Calculations on Ni5Sc in Cmmm, No. 65 with DFT-r2SCAN yield a volume of 12 Å3/atom. Measurements on Ni5Sc (P6/mmm) find a volume of 12.34 Å³/atom (diffraction).
Calculations on CaAl2S4 (calcium thioaluminate) in Fddd, No. 70 with DFT-r2SCAN yield a Ca phonon band center of 138 cm^-1, an Al phonon band center of 335 cm^-1 and a S phonon band center of 250 cm^-1.